sodium iron trifluoride (Cmcm, #63), uniaxial strain ε = -2% along [010] | LDA | density of states within about 0.2 eV of the Fermi level: 0.738 states/eV per atom | spin polarisation near the Fermi level: -100 % | largest spin moment on one atom: 3.592 μB | energy relative to the unstrained cell: 1.175 meV/atom | uniaxial stress, positive in tension: -1.267 GPa; vs measured: unstrained NaFeF3 (Pnma): ordered moment = 4.246 μB (for Fe, 2 K, neutron powder diffraction)
WNi4 (I4/m), +2.4% uniaxial strain along [110] | PBEsol | density of states within about 0.2 eV of the Fermi level: 0.904 states/eV per atom | energy relative to the unstrained cell: 4.740 meV/atom | uniaxial stress, positive in tension: 5.713 GPa
Nb2SiC (P63/mmc, #194), cell parameters taken from Nb2GaC | HSE06 | density of states within about 0.2 eV of the Fermi level: 0.467 states/eV per atom
WMoSi2C4 (P3m1) | PBEsol | density of states within about 0.2 eV of the Fermi level: 0.391 states/eV per atom
MoSnS2Se2 (Pm, #6) | BEEF-vdW | density of states within about 0.2 eV of the Fermi level: 0.346 states/eV per atom
FeNi6(10-11) surface (R-3, #148), 4.1-Å-thick slab | r2SCAN | density of states within about 0.2 eV of the Fermi level: 0.771 states/eV per atom | largest spin moment on one atom: 3.147 μB
Ir3Rh(0001) surface (P63/mmc, #194), 6.6-Å-thick slab | HSEsol | density of states within about 0.2 eV of the Fermi level: 0.965 states/eV per atom
AlB2-type chromium diboride | PBEsol+SOC | density of states within about 0.2 eV of the Fermi level: 0.861 states/eV per atom | largest spin moment on one atom: 0.651 μB | largest orbital moment on one atom, in size: 0.014 μB; vs measured: ordered moment = 0.5 μB (for Cr, in a cycloidal order, by neutron scattering, on a very thin sample)